orthorhombic nickel monosilicide (Pmmn) was studied in PET-OMat-S (machine-learned potential), where its volume per atom equals 11.6 A^3/atom. When NiSi (Pnma) is measured, the volume is 12.10 Å³/atom (diffraction).

Within DFT (r2SCAN), Mg4CoPd2Ag (R-3m) (remark: not the ground state) is found to have a volume per atom of 16.1 A^3/atom.

La2MgAl3 (R-3m) was studied in DFT (r2SCAN), where its volume per atom equals 23.5 A^3/atom.

Within DFT (r2SCAN), La2Ag4InAl3 (P-4m2) is found to have a volume per atom of 22.1 A^3/atom.

Within PET-OMAD-S (machine-learned potential), monoclinic MgCdZnS3 (Cm) is found to have a volume per atom of 22.0 A^3/atom.

Within DFT (r2SCAN), orthorhombic MgSn2S2Se (Immm) is found to have a volume per atom of 23.4 A^3/atom.

Cs3Sr2CaCl9 (P-3m1) was studied in r2SCAN+rVV10, where its volume per atom equals 33.9 A^3/atom.

Within Vashishta (force field), coesite (SiO2) (C2/c) (+1% biaxial strain in the (010) plane) is found to have a volume per atom of 12.0 A^3/atom. Measurements on unstrained SiO2 (C2/c) find a volume of 11.38 Å³/atom (diffraction).

SrIrIn3 (Pnma) was studied in DFT (r2SCAN), where its volume per atom equals 24.7 A^3/atom.

trigonal W2Cu (P-3m1) was studied in r2SCAN+rVV10, where its volume per atom equals 14.5 A^3/atom.

Within DFT (PBEsol), monoclinic KPbCoH6 (Cm) is found to have a volume per atom of 11.7 A^3/atom.

Within DFT (r2SCAN), a disordered solid solution of Co2Mn0.75Ti0.25Sn (Fm-3m) is found to have a volume per atom of 13.4 A^3/atom.

SrMg2Bi2O8 (R-3) was studied in MACE-MPA-0 (machine-learned potential), where its volume per atom equals 14.8 A^3/atom.

InVO4 (I41/a) was studied in DFT (r2SCAN), where its volume per atom equals 11.0 A^3/atom. Measurements on InVO4 (Cmcm) find a volume of 13.53 Å³/atom (diffraction).

tetragonal In4P3Sb (I-42m) was studied in DFT (LDA), where its volume per atom equals 26.8 A^3/atom.

Within DFT (r2SCAN), cubic V6RuPd (Pm-3) is found to have a volume per atom of 13.5 A^3/atom.